Simulation summary

Task: estimate the PBEsol result for In3Ga2N2As3 [Cm].
Answer: average volume per atom 20 Å³/atom

Task: estimate the r2SCAN+rVV10 result for Cu2O2Pb [#15].
Answer: average volume per atom 15 Å³/atom
In the lab, it shows a volume of 15.08 Å³/atom (diffraction).

Q: What does r²SCAN give for Ca2Mg4Se3S3 [P2/m] (1 + 1 superlattice)?
A: The average volume per atom is 21 Å³/atom.

Task: estimate the r²SCAN result for Ba6Cu6La3O25Ta3 [#25].
Answer: average volume per atom 13 Å³/atom

Q: What does r²SCAN give for La4O19Pd6 [#197]?
A: The average volume per atom is 13 Å³/atom.

Task: estimate the MACE-MPA-0+D3(BJ) (machine-learned potential) result for LuO4Ta [#141].
Answer: average volume per atom 14 Å³/atom
In the lab, LuO4Ta (P2/c) shows a volume of 11.92 Å³/atom (diffraction).

Q: What does AM05 give for FeRuScZr [#216]?
A: The average volume per atom is 16 Å³/atom.

Q: What does r²SCAN give for Ni6TiZn3 [#11]?
A: The average volume per atom is 12 Å³/atom.

Task: estimate the r2SCAN+U result for Ba9Ca3La4Fe8O30 [P1].
Answer: average volume per atom 15 Å³/atom

Q: What does r²SCAN give for BeCd4SSe4 [#160]?
A: The average volume per atom is 26 Å³/atom.

Q: What does r²SCAN give for AlGeTe2 [#166]?
A: The average volume per atom is 26 Å³/atom.

Q: What does MACE-MPA-0 (machine-learned potential) give for Mn2NiZn3 [#123]?
A: The average volume per atom is 13 Å³/atom.

Q: What does LAK give for Cd4S3Se [#139]?
A: The average volume per atom is 22 Å³/atom.

Q: What does r2SCAN+rVV10 give for C20H28CuN10O8 [#2]?
A: The average volume per atom is 9 Å³/atom.

Q: What does r²SCAN give for AsMgPSi [#24]?
A: The average volume per atom is 22 Å³/atom.

Q: What does r2SCAN+rVV10 give for GeTe [#156]?
A: The average volume per atom is 31 Å³/atom.
In experiments on GeTe (Fm-3m), the volume is 27.27 Å³/atom (diffraction).

Q: What does r2SCAN+rVV10 give for Al4CO2S2 [#36]?
A: The average volume per atom is 16 Å³/atom.

Q: What does r2SCAN+rVV10 give for Cs3VO3Se [P21/m]?
A: The average volume per atom is 26 Å³/atom.

Task: estimate the HSE06 result for SnGe6C [R3m].
Answer: average volume per atom 21 Å³/atom

Task: estimate the r²SCAN result for MoTiV [#156].
Answer: average volume per atom 15 Å³/atom

Q: What does PET-OMAD-S (machine-learned potential) give for CsH2N [#8]?
A: The average volume per atom is 18 Å³/atom.

Q: What does r²SCAN give for C2SiSnTi4 [#187]?
A: The average volume per atom is 14 Å³/atom.

Task: estimate the r²SCAN result for In2O7Ru2 [#227].
Answer: average volume per atom 11 Å³/atom

Task: estimate the r²SCAN result for B4Ca3N3Ni4 [#139].
Answer: average volume per atom 11 Å³/atom

Task: estimate the LAK result for MoN4Ta3 [#187].
Answer: average volume per atom 11 Å³/atom

Q: What does r²SCAN give for K4PaPu3O12 [I4/mmm]?
A: The average volume per atom is 16 Å³/atom.

Task: estimate the r2SCAN+U result for Fe5O15Ru3 [#182].
Answer: average volume per atom 10 Å³/atom

Q: What does r²SCAN give for N8O6P6Ra3 [#147]?
A: The average volume per atom is 14 Å³/atom.

Q: What does r2SCAN+U give for Li2Mn2O11Si4 [#2]?
A: The average volume per atom is 11 Å³/atom.

Q: What does r²SCAN give for Ba2MnTe3 [#62]?
A: The average volume per atom is 37 Å³/atom.
In the lab, Ba2MnTe3 (Pnma) shows a volume of 36.36 Å³/atom (diffraction).

Q: What does PBEsol give for AgAlTe2 [#31] (ε_biax = -0.8% in the (100) plane)?
A: The average volume per atom is 30 Å³/atom.
As measured, unstrained AgAlTe2 (I-42d) has a volume of 29.31 Å³/atom (diffraction).

Q: What does r²SCAN give for B2CaRu2 [#139] (non-spin-polarized)?
A: The average volume per atom is 16 Å³/atom.